Experiment gives F3KMg (Pm-3m) a volume of 12.70 Å³/atom (diffraction). Within r²SCAN, perovskite F3KMg is found to have an atomic volume of 12.6 A^3/atom.

Within r²SCAN, Ir2Te3 (R-3c) is found to have an atomic volume of 23.3 A^3/atom.

As measured, Cl4Na2Ti (Pbam) has a volume of 22.92 Å³/atom (diffraction). Within r2SCAN+U, Cl4Na2Ti (Pbam, no. 55) is found to have an atomic volume of 22.9 A^3/atom.

Within EAM (force field), Mo2Ti (Fd-3m, no. 227) is found to have an atomic volume of 17.6 A^3/atom.

Within PET-OMAD-S (machine-learned potential), BiCdKNaSbZn (P3m1, no. 156) is found to have an atomic volume of 29.0 A^3/atom.

N4O9Ra3Si6 (P3, no. 143) was studied in r²SCAN, where its atomic volume equals 14.7 A^3/atom.

Within r2SCAN+rVV10, AuCl2F2Tl (C2/c, no. 15) is found to have an atomic volume of 22.4 A^3/atom.

Within r²SCAN, Lu2O4Sr (Pnma, no. 62) is found to have an atomic volume of 13.9 A^3/atom.